Experimental results

composition & method & unit-cell volume \\
\hline
MoS2 (hexagonal MoS2 type, P63/mmc, Z = 2) & experiment & 106.4 Å³, or 17.73 Å³ per atom \\
CdH14C10N4 (P3221, Z = 3, 150 K, diffraction) & experiment & 886.9 Å³, or 10.19 Å³ per atom \\